According to r2SCAN, LiPd2Al (space group P4/mmm) has a net spin moment of 0.00 μB/atom.

According to G₀W₀@r²SCAN, Na$_{3}$VO$_{4}$ (space group Pmn2$_{1}$, No. 31) has a calculated minimum direct band gap (G0W0+SOC) of 7.09 eV and a lowest direct bandgap relative to the fundamental bandgap (one-shot GW with spin-orbit interaction) of 0.05 eV.

At the r2SCAN level, Mg5Ni2Ge (space group I4/mcm) shows a volume of 17.7 Å³/atom.

At the rev-vdW-DF2 level, Si$_{2}$CSn (space group Fmm2, No. 42) (under uniaxial strain of +1% in the [001] direction) shows a volume of 19.3 Å³/atom.

At the WC level, Al$_{3}$P$_{2}$Sb (space group P3m1, No. 156) shows a calculated minimum vertical band gap of 0.697 eV.

According to r2SCAN, beta-SnF$_{2}$ has a density of 4.75 g/cc, a decomposition energy ΔE$_{d}$ (compound minus competing phases) of -15 meV atom⁻¹ and a cohesive energy of 4.07 eV per atom. In experiments on SnF2 (C2/c), the cohesive energy is 3.81 eV per atom (heats of formation). In experiments on SnF2 (monoclinic, C2/c), the density is 4.875 g/cm³ (single crystal, 293 K, X-ray).

According to PBEsol with the coupling to phonons, NbSiAs (space group P4/nmm, No. 129) has a Sommerfeld coefficient of 1.49 mJ/(mol K²).

According to optB86b-vdW, NaNbMoO$_{6}$ (space group Cm, No. 8) has a calculated minimum vertical gap between the valence and conduction bands of 2.64 eV.

According to PBE+D2, 3C-SiC (space group F-43m) (+3.6% shear strain between [001] and [110]) has a calculated minimum vertical band gap of 4.294 eV. In experiments on unstrained SiC (cubic, F-43m), the smallest direct gap is 6.0 eV (300 K).

According to r²SCAN+rVV10, Cu$_{3}$PS$_{4}$ (space group Pmn2$_{1}$, No. 31) has a density of 4.29 g/cc, a decomposition energy ΔE$_{d}$ (compound minus competing phases) of -69 meV atom⁻¹ and a cohesive energy of 3.91 eV per atom.

At the PBE0@PBE level, antiperovskite Rb3AuO (space group Pm-3m) shows a calculated bandgap of 2.12 eV.

According to r²SCAN+rVV10, from the Fermi surface, BaPr$_{4}$Pt$_{5}$ (space group Cmcm, No. 63) has a mean plasma energy ħω_p of 3.99 eV.

According to r2SCAN, ScNi$_{4}$Be$_{8}$ (space group I4/mmm, No. 139) has a transport spin polarisation P$_{t}$ (negative for minority spin) of 0.0 %, a lowest plasma frequency ω$_{p}$ along any direction of 4.56 eV, an ω$_{p}$ (maximum over directions) of 5.57 eV, an electron mean free path–resistivity product λρ_0 of 9.3 10⁻¹⁶ Ω m², a resistivity–mean free path product along the most favorable axis of 8.6 10⁻¹⁶ Ω m² and a resistivity × electron MFP, worst axis of 11.1 10⁻¹⁶ Ω m².

According to PBEsol, Hf$_{2}$Ge (space group I4/mcm, No. 140) ((001) in-plane biaxial strain of +2.4%, no out-of-plane cell relaxation) (remark: doubtful) has an ab-plane electron-phonon resistivity at 300 K of 46.47 uOhm cm, a phonon-limited resistivity along the c axis at 300 K of 17.57 uOhm cm, a λ$_{e}$-ph of 0.333 and a conduction-electron mean free path at 300 K of 8.015 nm. Experimentally, unstrained Hf2Ge (I4/mcm) has a resistivity of 40 μΩ cm (polycrystal, 293 K, four-probe).

At the G0W0 with the Bethe-Salpeter equation (from r²SCAN) level, phoenicochroite (Pb$_{2}$CrO$_{5}$) shows a G0W0-BSE energy of the first direct exciton of 2.97 eV and a calculated exciton binding energy included in the optical gap of 0.68 eV.

According to r²SCAN+U, K$_{2}$Ni$_{2}$TeO$_{6}$ (space group Cmcm, No. 63) has a calculated minimum vertical gap between the valence and conduction bands of 3.15 eV.